First-principles data

As measured, SiS2 (bulk chain structure of edge-sharing tetrahedra, Ibam) has a highest zone-centre phonon of 630 cm⁻¹ (Raman). orthorhombic silicon(IV) sulfide (Ibam, No. 72) was studied in PET-MAD-S 1.6 (machine-learned potential) (remark: without LO-TO splitting), where its highest optical phonon frequency at Γ equals 617 1/cm.

In experiments on Ag2SrGeS4 (I-42m), the density is 4.688 g/cm³ (tetragonal, calculated from X-ray cell). tetragonal Ag2SrGeS4 (I-42m, No. 121) was studied in DFT-HSE06, where its theoretical E_g^dir equals 1.99 eV, its mass density equals 4.60 g/cm3 and its E_hull (compound itself excluded from the hull) equals -18 meV per atom.

Within r²SCAN+rVV10 and r²SCAN, trigonal MoW2Se2S4 (P3m1, No. 156) is found to have an effective longitudinal optical phonon frequency of 37 meV.

Within PET-MAD-S 1.6 (machine-learned potential), AlB2-type tantalum diboride (-2% axial strain in the [11-20] direction) is found to have a lowest ω_opt(Γ) (< 0 if imaginary) of 409.2 1/cm.

Within DFT-r2SCAN, cubic Be4Na10Si4O17 (P-43m, No. 215) is found to have a formation energy of -2.59 eV atom⁻¹.

orthorhombic chromium(III) phosphide (Pnma, No. 62) was studied in DFT-r2SCAN, where its wavenumber shift per unit pressure of the highest-lying mode equals 7.2 cm-1/GPa, its Grüneisen parameter γ_i of the highest-wavenumber mode equals 1.56, its minimum mode Grüneisen parameter γ_min (ω ≥ 50 cm-1) equals 0.47 and its K_0 equals 85 GPa.

Within DFT-r2SCAN, trigonal Zn2Au2MgSc (P-3m1, No. 164) is found to have a plasma energy ħω_p of 5.82 eV, a root-mean-square Fermi velocity of 7.07 ×10⁵ m/s, a λ × ρ_0 of 10.9 ×10⁻¹⁶ Ω m², a lowest plasma frequency ω_p of 5.55 eV, a highest plasma frequency ω_p in any direction of 5.95 eV and a ρλ product along the best axis of 10.5 ×10⁻¹⁶ Ω m².

orthorhombic HfMnBa2Te5 (Cmc21, No. 36) was studied in DFT-HSE06, where its theoretical E_g^dir equals 0.90 eV.

Within rVV10, triclinic C22H24Se4 (P-1, No. 2) (constrained to the C22H24S4 lattice) (remark: without LO-TO splitting) is found to have a highest optical phonon frequency at Γ of 3131 1/cm.

Holes in Na2PdH2 (I4/mmm) was studied in HSE06 + SOC, where its maximum PF/τ at 300 K equals 1.3 ×10¹⁰ W/(m K² s), its maximum PF/τ at 600 K equals 3.7 ×10¹⁰ W/(m K² s) and its maximum PF/τ at 900 K equals 6.4 ×10¹⁰ W/(m K² s).

tetragonal Sn2CdMgP4 (I-4, No. 82) was studied in r²SCAN and r²SCAN+rVV10, where its refractive index n_⊥ for polarisation normal to c equals 3.012 and its n_c equals 3.067.

Within DFT-r2SCAN, tetragonal CdCsBr2Cl (P4/mmm, No. 123) is found to have a bulk elastic modulus of 31 GPa.

Holes in Na5WO4N (Cmc21) was studied in r²SCAN + SOC (remark: The holes are so heavy that they may hop rather than move in bands, which the calculation assumes), where its thermoelectric power at 300 K and a carrier density of 1e+18 cm⁻³ equals 790 uV/K, its thermoelectric power at 300 K and a carrier density of 1e+19 cm⁻³ equals 592 uV/K, its thermoelectric power at 300 K and a carrier density of 1e+20 cm⁻³ equals 394 uV/K and its thermoelectric power at 300 K and a carrier density of 1e+21 cm⁻³ equals 200 uV/K.

tetragonal Ga3Cu12Ge (P4/mmm, No. 123) was studied in DFT-r2SCAN, where its nearest-neighbour Cu–Cu distance equals 2.58 Å, its d_NN(Cu–Ga) equals 2.58 Å and its d_NN(Cu–Ge) equals 2.58 Å.

MoWCo8Pt2 (Pmn21) (2 + 2 superlattice) was studied in DFT-r2SCAN (remark: doubtful), where its theoretical electronic band gap equals 0.00 eV.

Within DFT-r2SCAN, hexagonal AuSc4SiC2 (P-6m2, No. 187) is found to have a plasma energy ħω_p of 3.34 eV, a root-mean-square Fermi velocity of 3.99 ×10⁵ m/s, a λ × ρ_0 of 22.2 ×10⁻¹⁶ Ω m², a lowest plasma frequency ω_p of 1.09 eV, a highest plasma frequency ω_p in any direction of 4.02 eV and a ρλ product along the best axis of 15.9 ×10⁻¹⁶ Ω m².